[DFT (PBEsol)] ZrMnGaC (P-6m2): calculated VBM–CBM gap = 0.00 eV
[r2SCAN meta-GGA] BaNiIrSi2 (I-4m2): R at λ = 450 nm = 36 %, R at λ = 550 nm = 47 %, R at λ = 633 nm = 56 %, R at λ = 650 nm = 57 %
[r2SCAN+rVV10 with HSE06 band edges] Bi4In2S9 (P-3c1), interstitial H, in the growth that favours it most: defect formation energy at the valence band maximum (q = +1) = 0.19 eV, defect formation energy at the valence band maximum (q = -1) = 2.25 eV
[r2SCAN+D3(BJ)] magnesium zinc selenide (Mg3Zn4Se7) (R3m, rhombohedral) (remark: doubtful: it includes the strain energy of another functional's geometry): formation energy per atom = -1.09 eV/atom
[PBEsol+DMFT] Hf5Co intermetallic (Cmmm, orthorhombic): calculated VBM–CBM gap = 0.00 eV
[r2SCAN meta-GGA] HfTi2C (R-3m): (ρλ)_max (worst transport axis) = 15.9 ×10⁻¹⁶ Ω m²
[HSE06 with spin–orbit coupling] ordered Bi2Te0.5S2.5 (C2/m, monoclinic): S (undoped, highest-σ direction, 300 K) = -393 uV/K, S (undoped, highest-σ direction, 600 K) = -270 uV/K, S (undoped, highest-σ direction, 900 K) = -212 uV/K, S (undoped, second-best conducting axis, 300 K) = -392 uV/K, S (undoped, second-best conducting axis, 600 K) = -288 uV/K, S (undoped, second-best conducting axis, 900 K) = -236 uV/K
[HSE06 with spin-orbit coupling] chalcopyrite zinc silicon diarsenide: calculated VBM–CBM gap = 1.68 eV [experimental value: band gap 1.7 eV]
[r2SCAN shifted to the HSE06 gap] ordered Ba0.5Sr0.5CuO2 (Amm2, orthorhombic): calculated offset of the absorption onset above the band gap = 0.15 eV, photon energy hν at the 10 per micron onset of direct absorption = 3.29 eV, coefficient of direct absorption for 589 nm light = 0.00 per μm, ideal solar cell efficiency for a 0.5 μm thick absorber with direct absorption only = 2.4 %
[r2SCAN meta-GGA] BaMgIrIn2 intermetallic (P4/mmm, tetragonal): ħω_p (intraband, unscreened) = 2.57 eV, minimum unscreened plasma energy over polarizations = 2.47 eV, lowest plasmon energy ħω_pl = 11.25 eV, total solar absorptance of an opaque surface = 56 %, VLT (10 nm film) = 25 %, width of the hyperbolic region = 0.00 eV
[PET-OMat-S (machine-learned potential)] zirconium platinum nickel silicide (Zr2PtNiSi2) (R3m, rhombohedral) (remark: without LO-TO splitting): highest phonon wavenumber at q = 0 (without LO–TO splitting) = 308 1/cm
[r2SCAN meta-GGA] TbRu2Ge2 (I4/mmm): ε′(633 nm) = 5.1, imaginary dielectric function ε2(633 nm) = 16
[r2SCAN+rVV10] calcium bismuth copper selenide (CaBiCuSe3) (P21/m, monoclinic), (001) face, top layer Se, then BiSe: γ_surf = 0.46 J m-2
[r2SCAN meta-GGA] sodium gadolinium molybdenum oxide (Na5GdMo4O16) (I41/a, tetragonal): mh* (ab plane) = 13 mₑ, hole mass parallel to the c-axis = 12 mₑ
[r2SCAN+rVV10] cubic K2O (110) on cubic Cu3NbSe4 (110): interfacial work of separation = 1.30 J m-2, shortest distance across the interface = 1.79 Å, interface dipole = -0.857 eV
[HSE06 hybrid DFT] Ga5N2As3 (Imm2, orthorhombic), using the Ga5N2P3 cell parameters: calculated VBM–CBM gap = 0.00 eV
[r2SCAN with spin–orbit coupling] ordered Mg0.5Hg0.5SiP2 (I-4, tetragonal), free holes: largest ratio of power factor to scattering time at room temperature = 44 ×10¹⁰ W/(m K² s), largest ratio of power factor to scattering time at 600 K = 71 ×10¹⁰ W/(m K² s), largest ratio of power factor to scattering time at 900 K = 78 ×10¹⁰ W/(m K² s)
[r2SCAN meta-GGA] thorium manganese silicide (ThMn2Si2) (I4/mmm, tetragonal): total magnetic moment per atom = 0.00 μB/atom
[r2SCAN meta-GGA] barium uranium plutonium oxide (Ba4UPu3O12) (C2/m, monoclinic): unsigned on-site spin magnetic moment (U, w/ SOC) = 0.82 Bohr magnetons
[r2SCAN with spin–orbit coupling] barium yttrium iridium oxide (Ba3YIrO6) (R-3c, rhombohedral), free holes (remark: The holes are so heavy that they may hop rather than move in bands, which the calculation assumes): 300 K Seebeck coefficient when doped to 1e+18 carriers per cubic centimeter = 761 uV/K, 300 K Seebeck coefficient when doped to 1e+19 carriers per cubic centimeter = 562 uV/K, 300 K Seebeck coefficient when doped to 1e+20 carriers per cubic centimeter = 363 uV/K, 300 K Seebeck coefficient when doped to 1e+21 carriers per cubic centimeter = 160 uV/K
[r2SCAN meta-GGA] YPd5Ga2 intermetallic (Immm, orthorhombic): average QTAIM charge of Y = 1.83 e, average QTAIM charge of Pd = -0.54 e, average QTAIM charge of Ga = 0.43 e
[AMSET without the carriers' screening of phonons (r2SCAN's bands fitted to HSE06's, with spin-orbit coupling)] Th3P4-type Th3Sb4, temperature: 600, bands: hse06, carriers: holes, doping: 19: μh (AMSET, 600 K) = 122 cm2/V·s, hole mobility μh at 600 K along the second-highest-mobility axis (AMSET) = 122 cm2/V·s, fraction of hole scattering due to polar phonons in the pure crystal at 600 K = 94 %, inverse hole lifetime due to polar phonons in the impurity-free crystal at 600 K = 30.1 per ps, AMSET carrier mobility at a p-type doping level of 10¹⁹ cm⁻³ and T = 600 K = 116 cm2/V·s, p-type conductivity at p = 10¹⁹ cm⁻³ and 600 K (AMSET) = 878 S/cm
[r2SCAN meta-GGA] Fe3AlSiGe (P4/mmm, tetragonal), SL with (m, n) = (1, 1): V/N = 11.0 Å^3/atom
[MACE-MPA-0 (machine-learned potential)] Cd6ZnTe7 (R3m): formation energy per atom = -0.48 eV/atom